{"compound": "olivine-type LiNiO₄P", "method": "r2SCANh", "spin moment of Ni [μB]": 1.72, "measured": "ordered moment = 2.2 μB (olivine, for Ni)"}